## MoNbTaW in #216
AM05 results
mean atomic volume: 16 Å³/atom

## Rh (110)/Ni2In3 (0001) interface, coincidence cell 2
r2SCAN+rVV10 results
W_sep: 3.89 J m⁻²
shortest distance across the interface: 2.55 Å
contact potential: 0.161 eV

## B13C2Li in #74, vacancy on the boron sublattice, 4e site (0, 0.25, 0.86)
r2SCAN with HSE06 band edges results
remark: further charges may be stable
zero-phonon line for electron capture in charge state 0: 2.36 eV
relaxation energy for electron capture in charge state 0: 0.59 eV
average phonon energy for electron capture in charge state 0: 54 meV
lower bound on the Huang–Rhys factor S for electron capture in charge state 0: 10.9
classical ΔEb for nonradiative electron capture at charge 0: 1.32 eV
peak photon energy emitted if electron capture by the 0 charge state is radiative: 1.77 eV

## tellurium (Te) in #152, sheared by +3% between the [0001] and [1-100] axes
r2SCAN meta-GGA results
remark: without LO-TO splitting
top zone-centre optical mode: 145 cm^-1
lab value: unstrained Te (hexagonal (trigonal) tellurium, P3121): highest zone-centre phonon = 141.1 cm⁻¹ (Raman)

## C20H34N4O18U2 in P-1
r2SCAN+rVV10 results
elastic stiffness C24: -0.3 GPa
elastic stiffness C25: 0.2 GPa
elastic stiffness C26: 1.8 GPa
elastic stiffness C34: 0.5 GPa
elastic stiffness C35: -6.3 GPa
elastic stiffness C36: -4.0 GPa

## Ga4N2AsSb in P-4m2
MS-B86bl results
electronic density of states near the Fermi level (within about 0.2 eV): 0.254 states/eV per atom

## GaO glass (atomic ratio Ga:O = 40:60), antimony incorporated on the gallium site
HSE06 hybrid DFT results
remark: this method missed its lab check; a learned potential made the glass
spread (1σ) across sites of the vertical defect level above Ev for charge +1 to +2: 0.21 eV
spread (1σ) across sites of the vertical defect level above Ev for charge +1 to 0: 0.14 eV
spread (1σ) across sites of the vertical defect level above Ev for charge 0 to +1: 0.50 eV

## CrSeI in P21/m
rVV10 results
magnetic moment per atom: 1.0 μB/atom

## GaAl3N4 in Pmn21
r2SCAN meta-GGA results
hull distance: 2 meV atom⁻¹
cohesive energy: 5.48 eV atom⁻¹
crystallographic density Dx: 4.03 g/cm³

## O6SiSrTe in #149, T = 300 K
r2SCAN meta-GGA results
third- to second-order force ratio F3/F2 in percent at classical thermal displacements: 12
percent 4-phonon contribution to τ⁻¹ of heat-carrying phonons: 5
wave-like tunneling share of κL in percent: 2

## GdZrSb in I4/mmm
r2SCAN+rVV10 results
volume magnetization μ0M: 1.19 T
Fermi-level spin polarization: -18 %

## AgBa2Ga4In3 in #115
r2SCAN meta-GGA results
intensity reflection coefficient at 450 nm: 56 %
intensity reflection coefficient at 550 nm: 57 %
intensity reflection coefficient at 633 nm: 58 %
intensity reflection coefficient at 650 nm: 56 %

## Y6BiAs3P2 in C2/m
r2SCAN+rVV10 results
bare intraband plasma frequency ħω_p: 1.89 eV
minimum Drude plasma frequency over polarization directions: 1.83 eV
position of the lowest plasmon resonance: 16.12 eV
total solar absorptance of an opaque surface: 63 %
visible light transmission (VLT) through a 10 nm film: 41 %
bandwidth of hyperbolic dispersion: 0.00 eV

## CdSe0.486S0.514 in #216, random solid solution
r2SCAN+rVV10 results
mean atomic volume: 27 Å³/atom

## ErPt2Sn in #194
r2SCAN meta-GGA results
intensity reflection coefficient at 450 nm: 32 %
intensity reflection coefficient at 550 nm: 43 %
intensity reflection coefficient at 633 nm: 55 %
intensity reflection coefficient at 650 nm: 56 %

## Ag2Ga5Al4 in C2/m
r2SCAN meta-GGA results
EFG tensor eigenvalue Vzz for Ag: -3.84 ×10²¹ V/m²
asymmetry parameter of the electric field gradient at Ag: 0.66